Simulation summary

Q: What does rVV10 give for SiSSe (Ima2, No. 46) ((010) in-plane biaxial strain of +2%) (remark: doubtful: it relaxed to a cell whose proportions differ from the given one's by over 8%)?
A: The cell volume per atom is 26.9 Å3/atom.

In experiments on NaS (R-3m), the volume is 26.23 Å³/atom (diffraction).
Q: What does PBEsol give for sodium disulfide (Cmce, No. 64) (remark: doubtful: it relaxed to a cell whose proportions differ from the given one's by over 8%)?
A: The cell volume per atom is 21.7 Å3/atom.

Q: What does r²SCAN+rVV10 give for GaSiTe3 (C2/m, No. 12)?
A: The cell volume per atom is 29.4 Å3/atom.

Experiment gives Ta2Ni (I4/mcm) a volume of 15.55 Å³/atom (diffraction).
Task: estimate the HSE06 result for CuAl2-type Ta2Ni.
Answer: cell volume per atom 15.4 Å3/atom

Task: estimate the HSE06 result for Li4AgAu3O4 (C2/m).
Answer: cell volume per atom 12.8 Å3/atom

In experiments on BaZnSi (P63/mmc), the volume is 26.90 Å³/atom (diffraction).
Task: estimate the r²SCAN result for BaZnSi (Pmmm, No. 47).
Answer: cell volume per atom 26.8 Å3/atom

Task: estimate the r²SCAN result for LaAu2Ge2 (P4/nmm, No. 129).
Answer: cell volume per atom 21.1 Å3/atom

Q: What does r²SCAN+rVV10 give for SrAl2Br8 (P2/c)?
A: The cell volume per atom is 32.4 Å3/atom.

Q: What does PBEsol give for Cu2Ni (Cmcm)?
A: The cell volume per atom is 10.9 Å3/atom.

Task: estimate the r²SCAN result for Sc2Co5GeB2 (P4/mbm).
Answer: cell volume per atom 11.0 Å3/atom

Measurements on La2Si2O7 (P-1) find a volume of 13.17 Å³/atom (diffraction).
Q: What does r²SCAN give for lanthanum disilicate (P21/c, No. 14)?
A: The cell volume per atom is 14.5 Å3/atom.

Task: estimate the PBEsol result for CaPtAl2 (Cmcm).
Answer: cell volume per atom 19.4 Å3/atom

Task: estimate the r²SCAN result for Ba3LiZn2Cd3Ga6 (C2, No. 5).
Answer: cell volume per atom 23.9 Å3/atom

Task: estimate the r²SCAN result for Mg3InSn2 (C2/c, No. 15).
Answer: cell volume per atom 24.2 Å3/atom

Q: What does r²SCAN give for ThP2 (Pnma)?
A: The cell volume per atom is 22.0 Å3/atom.

Task: estimate the HSE06 result for PbBi2SnO6 (R3).
Answer: cell volume per atom 16.2 Å3/atom

Q: What does r²SCAN give for Rb2Pd(IO3)6 (R-3, No. 148)?
A: The cell volume per atom is 16.0 Å3/atom.

Experimentally, NiS2 (Pa-3) has a volume of 15.24 Å³/atom (135 K, diffraction).
Task: estimate the r²SCAN+rVV10 result for cubic nickel disulfide.
Answer: cell volume per atom 15.1 Å3/atom

Q: What does PBEsol give for TaNb5V4 (Amm2)?
A: The cell volume per atom is 15.8 Å3/atom.

Task: estimate the PBEsol result for BaTaIrO6 (P312, No. 149).
Answer: cell volume per atom 15.4 Å3/atom

Q: What does r²SCAN+U give for Sr2VWO6 (Fm-3m, No. 225)?
A: The cell volume per atom is 12.4 Å3/atom.

Task: estimate the BEEF-vdW result for Mg2Cu6B (Fm-3m, No. 225).
Answer: cell volume per atom 13.2 Å3/atom

Q: What does GFN1-xTB (tight binding) give for Pb4CdTe2Se3 (Cm, No. 8)?
A: The cell volume per atom is 27.6 Å3/atom.

Task: estimate the r²SCAN result for Ho5Ir4Si10 (P4/mbm, No. 127).
Answer: cell volume per atom 17.6 Å3/atom

Task: estimate the r²SCAN result for Ba3ZnGa3 (C2/m, No. 12).
Answer: cell volume per atom 31.8 Å3/atom

As measured, EuOI (P4/nmm) has a volume of 24.41 Å³/atom (diffraction).
Task: estimate the r²SCAN+D3(BJ) result for EuOI (P4/nmm).
Answer: cell volume per atom 24.6 Å3/atom

Q: What does HSE06+D3 give for Ca2Ga2Se5 (P-3m1)?
A: The cell volume per atom is 26.2 Å3/atom.

Task: estimate the r²SCAN result for MnGe2 (I4/mcm, No. 140).
Answer: cell volume per atom 15.2 Å3/atom

Task: estimate the r²SCAN result for Ac5C2Br9 (P-1, No. 2).
Answer: cell volume per atom 30.9 Å3/atom

Task: estimate the r²SCAN+rVV10 result for RbOH·3H2O (P21/c).
Answer: cell volume per atom 9.6 Å3/atom

Q: What does LDA give for SrPdP (I41md, No. 109) (-1% uniaxial strain parallel to [100])?
A: The cell volume per atom is 20.6 Å3/atom.

Q: What does r²SCAN give for WPt12Sn3 (P4/mmm, No. 123)?
A: The cell volume per atom is 16.1 Å3/atom.